First-principles data

Mg2SrAs2 [No. 164] / r2SCAN+rVV10 / mass per unit volume: 3.83 g/cm^3 / ΔE vs. competing phases: -130 meV per atom / cohesive energy: 3.50 eV/atom
Hg2AgAsCl2 [No. 122] / DFT-r2SCAN / mean atomic volume: 29.2 Å³/atom
Heusler AlNi2Hf / TPSS / density of states within about 0.2 eV of the Fermi energy: 0.710 states/eV per atom / average band velocity magnitude at E_F: 3.892 10⁵ m/s
monoclinic potassium hexachlorotellurate(IV) / HSEsol / computed smallest direct band-gap energy E_g,dir: 3.74 eV / computed band gap with SOC: 3.38 eV / mass per unit volume: 2.60 g/cm^3 / ΔE vs. competing phases: -46 meV per atom; vs lab value: K2TeCl6 (phase not stated): density 2.645 g/cm³
CuBi2KS4 [No. 36] / r2SCAN+D3 / computed energy band gap: 0.85 eV
Ga3InP4 layer with thickness d = 0.97 µm and doping N = 1·10¹⁶ cm⁻³ / band-to-band tunnelling in the simulated diode, from HSE06-matched PBE bands (remark: an upper limit) / log10 tunnel current at BV: -20 A/cm²
Mo3MgS4 [No. 1] / DFT-HSE06 / computed smallest direct band-gap energy E_g,dir: 2.08 eV
BeZrC [No. 187] / DFT-r2SCAN / shear modulus of elasticity: 199 GPa / tensile modulus: 457 GPa
eta-aluminum trifluoride / DFT-PBE / mean atomic volume: 14.5 Å³/atom; vs lab value: AlF3 (R-3c): volume 10.92 Å³/atom (diffraction)
CdCa [No. 166] / DFT-PBEsol / K_0: 36 GPa
Zn2CdNiO4 [No. 38] / PET-OMat-S (machine-learned potential) / modulus of rigidity (Hill average): 20.06 GPa / E_Hill: 56.51 GPa / ν_VRH: 0.409 / longitudinal sound speed in the polycrystalline material: 4.888 km s⁻¹ / transverse wave speed c_T in a polycrystalline solid: 1.921 km s⁻¹ / elastic Debye temperature θ_D: 269.1 K
germanium / PBEsol on HSE06 bands + SOC / electron mobility averaged over all directions at room temperature: 3280 cm2/V·s / p-type carrier mobility at room temperature (orientational average): 1822 cm2/V·s; vs lab value: electron mobility 3900 cm²/(V s) (cubic, 300 K), hole mobility 1900 cm²/(V s) (295 K)
A15 Nb3Te / DFT-r2SCAN / Drude plasma frequency calculated with r2SCAN: 4.58 eV / 300 K resistivity of 8-nm-wide square nanowires calculated with the r²SCAN functional: 51.0 μΩ·cm / electron-phonon resistivity at 77 K in the Ziman approximation: 4.89 μΩ·cm / temperature coefficient of the phonon-limited resistivity at room temperature in r2SCAN: 0.37 % per K / r2SCAN Drude scattering time τ at room temperature: 6.8 fs / ρ_max/ρ_min over crystal directions in r2SCAN: 1
ZrMnO3 [No. 148] / DFT-r2SCAN / mean atomic volume: 12.2 Å³/atom
ordered GeS0.25Se0.75 [No. 47] / DFT-PBE / E_f: -0.20 eV/atom
SnSi2Ge3 [No. 44], -1% uniaxial strain along [001] / DFT-PBEsol (remark: without LO-TO splitting) / maximum zone-center phonon frequency (no LO-TO splitting): 402 cm⁻¹
Al3Pt3RhGe [No. 146] / DFT-PBE / mass per unit volume: 11.77 g/cm^3 / ΔE vs. competing phases: 65 meV per atom / cohesive energy: 5.39 eV/atom / electronic density of states at the Fermi level N(E_F): 0.16 per eV per atom
divanadium hydride [No. 12] / DFT-r2SCAN / E_f: -0.18 eV/atom
BaSbO2Cl [No. 63] / DFT-r2SCAN / magnetization M: 0.00 μ_B/atom
Cu2AgRu [No. 156] / DFT-PBE / density of states within about 0.2 eV of the Fermi energy: 0.844 states/eV per atom / average band velocity magnitude at E_F: 4.130 10⁵ m/s
CrSbTe [No. 198] / DFT-PBE / magnetization M: 1.00 μ_B/atom
3R-silver aluminum oxide, gap: HSE06, wavelength: 532, thickness: 500 / DFT-r2SCAN / computed E_P at the smallest direct gap: 4.04 eV
Mg2CdZnSe2S2 [C2/m], 2 + 2 superlattice / revPBE / hole effective mass m_h* harmonically averaged over directions: 0.471 m₀
Fe2UGeSi [No. 107] / DFT-r2SCAN / E_f: -0.34 eV/atom
Ga2Ca5As6 [No. 55] / DFT-HSE06 / computed energy band gap: 0.71 eV
Sc2AsPO8 [I-4m2] / DFT-r2SCAN / K_0: 166 GPa
MnLiP [No. 62] / r2SCAN+rVV10 / mass per unit volume: 3.65 g/cm^3 / ΔE vs. competing phases: 126 meV per atom / cohesive energy: 3.51 eV/atom; vs lab value: MnLiP (MnLiP type, P4/nmm): density 3.05 g/cm³ (measured density)
BeP2O5F2 [No. 199] / r2SCAN+rVV10 / B: 6 GPa / shear modulus of elasticity: 5 GPa / tensile modulus: 11 GPa
MgZnSe2 [R3m] / DFT (LDA) / computed lowest direct bandgap: 1.705 eV
lead indium tantalate [No. 146] / DFT-r2SCAN / magnetization M: 0.00 μ_B/atom
NiNa2Cl4 [No. 65] / r2SCAN+U / magnetization M: 0.00 μ_B/atom
1T-palladium ditelluride / DFT-r2SCAN / bulk resistivity × MFP, basal plane: 13.27 10⁻¹⁶ Ω m² / product of resistivity and electron mean free path along the c direction: 15.45 10⁻¹⁶ Ω m²